Computed values

[HSE] Sn3(PO4)F3 [R3, no. 146]: computed minimum direct band gap = 4.92 eV; vs lab value: optical gap 4.31 eV (at room temperature, by diffuse reflectance, on a powder)
[GGA-PBE] ordered Si0.5Sn0.5 [P-6m2, no. 187]: volume per atom = 27.8 Å3/atom
[r²SCAN linear response, Monte Carlo] La2CuRhO6 [R-3, no. 148], transition: Curie: TC from linear-response Jij = 353 K
[GGA-PBE] CsCuTe [Cmcm, no. 63]: volume per atom = 42.8 Å3/atom
[GGA-PBE] NaAlGe [P4/nmm, no. 129]: density of states within about 0.2 eV of the Fermi energy = 0.142 states/eV per atom
[GGA-PBEsol] zinc-blende AlP [F-43m, no. 216], at 8 GPa: hole effective mass (harmonic mean over directions) = 0.358 m_e, shear modulus (VRH average) = 44.42 GPa, aggregate Young's modulus Y (VRH) = 118.4 GPa, elastic tensor component C11 = 156.0 GPa, elastic tensor component C12 = 99.34 GPa
[GGA-PBE] LaInS3 [Pnma]: crystallographic density Dx = 5.20 g/cm3, cohesive energy Ec = 4.51 eV atom⁻¹; vs lab value: LaInS3 (orthorhombic, Pbam): density 4.71 g/cm³ (X-ray density)
[MACE-MPA-0 (machine-learned potential)] MoCo2 [Fd-3m, no. 227]: compression modulus = 196 GPa
[r²SCAN] CaMgSi [Pnma, no. 62], element: H: average binding energy of interstitial H = 0.02 eV atom⁻¹, volume expansion upon H insertion = 7.2 %, hydrogen uptake in atoms per formula unit = 2, energy of the H-filled structure relative to competing phases = 157 meV atom⁻¹, abs(ΔV) per H atom added = 2.5 Å3
[DFT-LDA] Sn2S2SeTe [Cm], sheet, 2 layers: cleavage energy = 0.24 J/m^2
[r²SCAN+rVV10] ordered SbI1.5Cl1.5 [R3, no. 146]: E_f = -0.69 eV atom⁻¹
[r²SCAN+D4] MoP2Se2 [P63/mmc]: E_f = -0.43 eV atom⁻¹
[r²SCAN+U] CrO(SO4) [P-1, no. 2] (remark: the magnetic order is undecided): largest site-resolved magnetic moment = 2.12 Bohr magnetons, magnetic polarization J = 0.29 T, energetic preference for ferromagnetism over the lowest-lying alternative ordering = 0.0 meV per magnetic atom
[r²SCAN] beta-MgAgSb [P4/nmm, no. 129]: E_f = -0.24 eV atom⁻¹
[r²SCAN] Ba2CaAl3Ge3 [P-31m, no. 162]: crystallographic density Dx = 4.24 g/cm3, cohesive energy Ec = 3.71 eV atom⁻¹, electronic DOS g(EF) = 0.49 per eV per atom
[r²SCAN] Ti2VC3 [I4/mmm, no. 139]: compression modulus = 281 GPa
[GGA-PBE] YRu2Si2 [I4/mmm]: density of states within about 0.2 eV of the Fermi energy = 0.513 states/eV per atom
[GGA-PBE] NaO [Immm, no. 71]: distance from O to its farthest first-shell neighbor = 1.542 angstrom
[optB86b-vdW] hexagonal GaTe [P63/mmc]: net magnetic moment μ = 0.00 Bohr magnetons per atom
[r²SCAN] Hf3Os5Ga2 [R-3m, no. 166]: net magnetic moment μ = 0.00 Bohr magnetons per atom
[r²SCAN] ZrNbN [P3m1]: minimum optical phonon frequency ω_min at the Γ point (imaginary modes negative) = 136.1 1/cm, phonon-limited basal-plane resistivity at room temperature = 35.85 uOhm cm, c-axis ρe-ph at room temperature = 22.80 uOhm cm, electron-phonon coupling parameter = 0.262, electron mean free path at room temperature = 9.601 nm
[PET-OMat-S (machine-learned potential)] B2 TiRu [Pm-3m], +1% biaxial strain in the (110) plane: minimum optical phonon frequency ω_min at the Γ point (imaginary modes negative) = 202.3 1/cm
[PET-OMat-S+D3(BJ) (machine-learned potential)] H2P2ZrO6 [P-3m1, no. 164], 2D sheet, 2 layers: cleavage energy = 0.39 J/m^2
[MACE-MPA-0 (machine-learned potential)] WTaGe2Si2 [P4mm, no. 99]: shear modulus (VRH average) = 122.4 GPa, aggregate Young's modulus Y (VRH) = 297.9 GPa, elastic tensor component C11 = 298.2 GPa, elastic tensor component C12 = 129.2 GPa, elastic tensor component C13 = 87.18 GPa, elastic tensor component C33 = 377.3 GPa